Simulation summary

## In6W5O24 [P2]
r2SCAN results
density: 7.67 g/cm³
cohesive energy: 5.54 eV/atom

## Li5GeP3 [C2/m]
HSE06 results
calculated least direct gap: 1.88 eV

## SeO2 [P6_3/m, hexagonal]
r2SCAN+rVV10 results
calculated least direct gap: 4.45 eV

## rock-salt CsCl [Fm-3m]
PBEsol results
remark: without LO-TO splitting
highest zone-center phonon frequency: 98 cm⁻¹
experimental value: CsCl (Pm-3m): highest zone-centre phonon 101 cm⁻¹ (film, far-infrared transmission)

## BaRh2SnAs [I4mm]
r2SCAN results
net magnetic moment: 0.00 μB per atom

## SrAl2H2 [P-3m1, trigonal]
PBEsol results
formation energy: -0.33 eV per atom

## NbS2 [R-3m, rhombohedral], 2D slab, 2 monolayers
PBE+D3(BJ) results
cleavage energy: 0.55 J/m²

## BN [Fmm2], at 2 GPa
HSE06 results
calculated smallest direct gap: 5.889 eV
experimental value: BN (hexagonal (h-BN), P63/mmc): smallest direct gap 6.4 eV (film, 300 K, photocurrent spectroscopy)

## ordered Mg2Sn0.75Ge0.25 [Pm-3m, cubic]
PET-OMAD-S (machine-learned potential) results
bulk modulus: 40 GPa

## cubic RuSe2
r2SCAN results
formation energy: -0.52 eV per atom
experimental value: formation enthalpy -38.6 kcal/mol (298 K)

## Li2AuGe [F-43m]
PBEsol results
rise of the phonon-limited resistivity with temperature at 300 K: 0.36 % per K

## half-Heusler LiCdAs [F-43m]
r2SCAN+rVV10 results
shear modulus: 34 GPa
Young's modulus: 85 GPa

## NaCl-type DySb
r2SCAN+rVV10 results
formation energy: -1.39 eV per atom

## YSeH [P-6m2], +2.4% uniaxial strain along [11-20]
optB86b-vdW results
energy relative to the unstrained cell: 4.397 meV/atom
uniaxial stress, positive in tension: 3.585 GPa

## PbMg2I6 [P-3m1, trigonal]
r2SCAN results
electronic permittivity by r2SCAN: 4.84

## niningerite (MgS)
revPBE results
calculated smallest direct gap: 3.547 eV

## hexagonal close-packed Lu, at 4 GPa
r2SCAN results
remark: doubtful
mean Fermi velocity: 3.343 10⁵ m/s

## CdBi2Se [P6_3/mmc, hexagonal]
r2SCAN+rVV10 results
density: 7.31 g/cm³
energy above competing phases: 147 meV/atom
cohesive energy: 2.50 eV/atom
states at Fermi level: 0.01 per eV per atom

## Co2Ni [Pnma, orthorhombic], double counting: fixed, kelvin: 600
PBEsol+DMFT at 600 K with a fixed double counting, paramagnetic results
paramagnet's gap by DMFT: 0.0 eV
mass enhancement by DMFT: 2.5
electronic heat capacity coefficient γ by DMFT, per formula unit: 61.9 mJ/(mol K²)
paramagnet's largest lasting local moment along one axis by DMFT: 0.9 μB
largest instantaneous local moment along one axis by DMFT: 1.66 μB

## ordered GeTe0.5Se0.5 [R3m, rhombohedral]
r2SCAN+rVV10, from the elastic constants results
longitudinal sound speed of a polycrystal: 3.24 km/s
shear sound speed of a polycrystal: 1.93 km/s
Debye temperature from the elastic constants: 193 K

## NaF2 [P-1, triclinic]
r2SCAN+rVV10 results
density: 2.65 g/cm³
cohesive energy: 2.98 eV/atom

## Y4CuCo3O12 [P-1, triclinic]
r2SCAN+U results
largest atomic moment: 0.94 μB
magnetisation: 0.11 T
lead of parallel spins over the best other order: 44 meV per magnetic atom

## Pt2CuAl [P3m1, trigonal], constrained to the Ag2CuAl lattice
PBE results
density of states within about 0.2 eV of the Fermi level: 0.442 states/eV per atom
mean Fermi velocity: 5.455 10⁵ m/s

## K2PtZnO [I4mm, tetragonal]
r2SCAN results
net magnetic moment: 0.00 μB per atom

## ordered Ge0.75Si0.25 [P-4m2, tetragonal], -1.5% (001) biaxial strain
r2SCAN results
calculated band gap: 0.50 eV

## TlPO3 [P-31c]
HSE06 results
calculated least direct gap: 4.25 eV

## 6H-RbMnCl3
r2SCAN+U results
largest altermagnetic splitting: 0.02 eV
lead of the best altermagnetic order over the best other: 5.6 meV per magnetic atom

## KZn4P3 [R-3m, rhombohedral]
r2SCAN results
electronic permittivity: 9.11
lowest optical vibration at Γ: 50 cm⁻¹
highest vibration at Γ, with the longitudinal shift: 350 cm⁻¹
mean frequency of the polar vibrations: 82 cm⁻¹

## CaHf2S4 [R-3m, rhombohedral]
r2SCAN+rVV10 results
formation energy: -1.84 eV per atom

## NaNbO3 [Fd-3m, cubic]
HSE06 results
calculated least direct gap: 4.53 eV
experimental value: NaNbO3 (Pbcm): smallest direct gap 4.45 eV (295 K, spectroscopic ellipsometry)

## L1₂-ordered Pt3Ag
EAM (force field) results
lowest optical phonon at the zone centre (negative if imaginary): 103.6 cm⁻¹

## Hf2Nb3BC4 [Cmcm]
r2SCAN results
density: 9.77 g/cm³
energy above competing phases: 24 meV/atom
cohesive energy: 7.72 eV/atom
states at Fermi level: 0.44 per eV per atom